DFT-r2SCAN run on Os2 Si2 Tb1 [I4/mmm, No. 139] finished: electron occupation of the 5d subshell per terbium atom = 2.1, occupied Tb 5d band center relative to the Fermi level = -2.91 eV, electron occupation of the 5d subshell per osmium atom = 7.3, occupied Os 5d band center relative to the Fermi level = -2.69 eV, electron occupation of the 3p subshell per silicon atom = 2.8, occupied Si 3p band center relative to the Fermi level = -3.99 eV
r²SCAN and r²SCAN+rVV10 run on aurivilliusite (Hg₂OI) finished: ε(0) = 16
vdW-DF3-opt2 run on Se1 Te3 Y1 [P4/nmm, No. 129] finished: V/N = 29 Å³/atom
DFT-r2SCAN run on Fe3 Ge4 Ni1 [R3, No. 146] finished: V/N = 13 Å³/atom
DFT-PBEsol run on Rb2 S3 Sc1 Se1 Y1 [Pm, No. 6] finished: computed bandgap = 1.7 eV
DFT-r2SCAN run on C2 S1 Sb1 Ti4 [P6̄m2, No. 187] finished: bare Drude plasma energy = 3.90 eV, lowest bare plasma energy over all polarisations = 2.63 eV, ħω of the lowest plasmon = 7.16 eV, Q_LSP (−ε′/ε″) at 633 nm = 0.17, solar energy absorption of an opaque layer = 44 %, fraction of daylight transmitted by a 10-nm-thick film = 32 %
DFT-r2SCAN run on RbSn2Br5 [I4/mcm] finished: cohesion energy = 2.89 eV atom⁻¹
DFT-HSE06 run on Sn3SeTe2 [Immm], on the lattice of Pb3SeTe2 finished: computed bandgap = 0.2 eV
HSE06 with spin–orbit coupling run on Zn₀.₇₅Mg₀.₂₅S₀.₄₃₇₅Se₀.₅₆₂₅/In₀.₁₂₅Al₀.₈₇₅P₀.₉₃₇₅Sb₀.₀₆₂₅ heterojunction, coherently strained to (110)-oriented Ge (remark: this method failed a lab check: barrier for electrons) finished: Ec(In₀.₁₂₅Al₀.₈₇₅P₀.₉₃₇₅Sb₀.₀₆₂₅) - Ec(Zn₀.₇₅Mg₀.₂₅S₀.₄₃₇₅Se₀.₅₆₂₅) = -0.021 eV
r²SCAN+rVV10 run on Br3 H1 Y1 [P2/c, No. 13] finished: average Bader volume of Y = 15.4 Å^3, average Bader volume of H = 10.1 Å^3, average Bader volume of Br = 40.0 Å^3
r²SCAN+U run on F6 Fe1 Sr1 [R3̄m, No. 166] finished: average Bader volume of Sr = 16.2 Å^3, average Bader volume of Fe = 6.4 Å^3, average Bader volume of F = 13.0 Å^3
DFT-r2SCAN run on Y2PdPt [P21/m] finished: imaginary part of the interband dielectric function at 3 eV = 11, imaginary part of the interband dielectric function at 5 eV = 7.5
r²SCAN+rVV10 run on ordered Zn₀.₇₅Cd₀.₂₅As₂ [P3̄m1, No. 164] (remark: doubtful: it includes the strain energy of another functional's geometry) finished: mixing enthalpy with respect to P3̄m1 CdAs₂ and P3̄m1 ZnAs₂ = 10.69 meV atom⁻¹
r²SCAN and HSE06 run on Ba2 O6 Ru1 Tm1 [Fm3̄m, No. 225] finished: ε(0) = 24
DFT-r2SCAN run on ScCo2Sb [Fm-3m] finished: color coordinate L* = 79, CIELAB a* = -4, yellowness (b*) = 8, C* (CIELAB color) = 9
r²SCAN with spin–orbit coupling run on Lu1 O4 V1 [Cmcm, No. 63], electrons as charge carriers finished: highest power factor normalised by the relaxation time at 300 K = 4.9 ×10¹⁰ W/(m K² s), highest power factor normalised by the relaxation time at 600 K = 12 ×10¹⁰ W/(m K² s), highest power factor normalised by the relaxation time at 900 K = 19 ×10¹⁰ W/(m K² s)
r²SCAN and r²SCAN+rVV10 run on ordered CuIn₀.₅Ga₀.₅Te₂ [I4̄2m, No. 121] finished: max. polar LO freq. = 225 cm⁻¹
DFT-r2SCAN run on CuNbO3F [P-1] finished: mass density = 4.95 g cm⁻³, energy above the lowest-energy combination of other phases = 27 meV atom⁻¹, cohesive energy = 5.58 eV atom⁻¹
DFT-r2SCAN run on ordered Mg₀.₂₅Hg₀.₂₅Zn₀.₅S [I4̄2m, No. 121] finished: lowest ω_opt(Γ) (< 0 if imaginary) = 52.61 cm⁻¹, mean electronic dielectric constant ε∞ = 5.516, polarization-averaged long-wavelength refractive index = 2.349, double refraction (ne − no) = 0.018
SevenNet-0 (machine-learned potential) run on Sn3Zn3Se4Te2 [P3m1] finished: formation enthalpy = -0.4 eV atom⁻¹
rVV10 run on C₁₅H₇Cl₂N₄O₂ [P2₁/c, No. 14], at 1 GPa finished: V/N = 11 Å³/atom; vs experimental value: C15H7Cl2N4O2 (P21/c) at ambient pressure: volume 11.85 Å³/atom (293 K, diffraction)
r²SCAN+rVV10 run on C₁₈H₆Mn₃O₁₂ [P2₁/c, No. 14] finished: energy above hull (E_hull) = 182 meV atom⁻¹, cohesive energy = 5.81 eV atom⁻¹, mass density = 2.50 g cm⁻³
DFT-r2SCAN run on Ba2MgPt4Ga3 [P-4m2] finished: 11 component of the elastic stiffness tensor in Voigt notation = 122 GPa, 12 component of the elastic stiffness tensor in Voigt notation = 51.6 GPa, 13 component of the elastic stiffness tensor in Voigt notation = 78.6 GPa, 33 component of the elastic stiffness tensor in Voigt notation = 112 GPa, 44 component of the elastic stiffness tensor in Voigt notation = 32.4 GPa, 66 component of the elastic stiffness tensor in Voigt notation = 3.4 GPa
DFT-HSE06 run on Cd3S2Se [Imm2] finished: computed lowest direct bandgap = 1.807 eV